Calculated properties

Compound; Symmetry; System; Theory; Remark; Result; observed
AgTlSe2; R-3m, No. 166; +2.4% biaxial strain in (11-20), no Poisson relaxation; HSE; doubtful: the cells may differ in a second way, such as a distortion that only some of them made, so their differences needn't come from the stated change; theoretical bandgap energy 0.00 eV; unstrained AgTlSe2 (phase not stated): band gap = 0.7 eV
SrNi3(CO3)4; R32, No. 155; -; r²SCAN+U shifted to the HSE06 gap; -; "long-wavelength limit of the optical refractive index n_∞ 1.75; ion-clamped dielectric constant 3.07; index of refraction at 589 nm 1.77; long-wavelength birefringence 0.191; birefringence at a wavelength of 589 nm 0.203; reciprocal dispersive power 48"; -
Sr3Mo2N6; Imm2; -; r²SCAN; signs depend on the cell's orientation; "e15 component of the piezoelectric stress tensor 0.83 C/m²; e24 component of the piezoelectric stress tensor 0.29 C/m²; e31 component of the piezoelectric stress tensor 0.21 C/m²; e32 component of the piezoelectric stress tensor 0.12 C/m²; e33 component of the piezoelectric stress tensor 1.82 C/m²"; -
Ba2MnTeO6; Fm-3m, No. 225; -; HSE; -; mean atomic volume 13.9 Å^3/atom; volume = 13.84 Å³/atom (100 K, diffraction)
ordered Sn0.5Ge0.5S; Pmc21, No. 26; -; r²SCAN with spin–orbit coupling; The undoped crystal's own electrons and holes change the coefficient by 10 μV/K or more up to 10¹⁸ per cm³ at 900 K, and the second set's often at heavier doping and lower temperature too. Those values hang on the gap, and on giving electrons and holes the same relaxation time. r2SCAN usually makes a gap too narrow. HSE06 gives these bands a gap of 1.28 eV; intrinsic thermopower at 900 K with a scattering rate proportional to the density of states -158 μV K⁻¹; -
C17H13F3O2S; P-1, No. 2; -; r²SCAN+rVV10; -; "effective hole mass along a direction 13 degrees from the crystallographic b axis 14 m_e; hole effective mass at 19° from [101] 25 m_e; hole effective mass at 20 degrees from the direction perpendicular to the bc plane 34 m_e"; -
Au3Ga2Sn; Pmma, No. 51; -; r²SCAN; -; ΔH_f -0.11 eV atom⁻¹; -
AgZn4Al5; C2/m, No. 12; -; r²SCAN; -; "reflectance (λ = 450 nm) 81 %; reflectance (λ = 550 nm) 74 %; reflectance (λ = 633 nm) 79 %; reflectance (λ = 650 nm) 81 %"; -
Ta-Al-La-O glass (cation ratio Ta:Al:La = 63:24:13); -; -; r²SCAN+rVV10; "a learned potential made the glass; this method failed its lab check; its conductivities tend to be low"; "thermal conductivity (Allen-Feldman, 300 K) 0.691 W/mK; thermal diffusivity α at 300 K 0.312 mm²/s"; -
Cs3OsH7; Fmm2, No. 42; -; r²SCAN; -; mean atomic volume 17.8 Å^3/atom; -
Cu2CdO4; I41/a; -; HSE06 with spin–orbit coupling; -; Seebeck coefficient α at 900 K without doping -602 μV K⁻¹; -
MgInSn; I4mm, No. 107; -; r²SCAN; -; "average partial charge on magnesium by Bader partitioning 1.40 e; average partial charge on indium by Bader partitioning -0.57 e; average partial charge on tin by Bader partitioning -0.83 e"; -
Tl2Np2ZrSe6; C2/m; -; r²SCAN+rVV10; -; "Zr 4d orbital occupancy per atom 2.6; Se 4p orbital occupancy per atom 4.5; mean energy of the filled selenium 4p states measured from the valence band edge -3.11 eV"; -
Ir3Ni; P-6m2, No. 187; (11-20)-oriented surface, d_slab = 5.4 Å; BLYP; doubtful: it includes the strain energy of another functional's geometry; γ_surf 2.54 J/m^2; -
IrBi2; C2/m, No. 12; -; r²SCAN; without LO-TO splitting; ω_max(Γ) 170 1/cm; -
Y6CN2S2; C2/m; -; r²SCAN; -; "S 3p orbital occupancy per atom 4.6; occupied S 3p band center relative to the Fermi level -5.21 eV"; -
Ba2FeH6; Fm-3m, No. 225; -; r²SCAN; -; mean atomic volume 13.4 Å^3/atom; -
Li2Cr2O7·2H2O; C2/c; -; r²SCAN; -; "modulus of rigidity (G) 15.7 GPa; Young's modulus (Y) 40.2 GPa; Poisson's ratio σ 0.28; calculated density 2.44 g/cm³; hydrostatic bulk modulus 29.9 GPa; universal anisotropy factor A_U 0.87"; density = 2.32 g/cm³ (single crystal, X-ray density, X-ray diffraction)
CaPd2Si; Pnma, No. 62; (101)-oriented surface; r²SCAN; -; work function 2.91 eV; -
PdAsO4·H2O; C2/c, No. 15; -; r²SCAN; -; "average QTAIM atomic volume of Pd 12.7 Å^3; average QTAIM atomic volume of H 1.5 Å^3; average QTAIM atomic volume of As 7.8 Å^3; average QTAIM atomic volume of O 14.7 Å^3"; -
LiBiO2; Ibam, No. 72; -; GW (G0W0@r²SCAN); -; theoretical bandgap energy 3.70 eV; -
Zn7S2Se2Te3; C2/m; -; MACE-MPA-0 (machine-learned potential); without LO-TO splitting; ω_max(Γ) 266 1/cm; -
MnPd4Au3; I4/mmm, No. 139; -; r²SCAN; -; "CIELAB lightness 81; CIELAB red-green coordinate a* 1; color parameter b* 1; CIELAB chroma C* 1"; -
Nb3Ru; Pm-3n, No. 223; -; PBEsol+DMFT; -; "long-time d-shell moment in the paramagnet (maximum over sites) 0.072 Bohr magnetons; max. instantaneous d moment 1.725 Bohr magnetons; ratio of the quasiparticle effective mass to the band mass 1.107"; -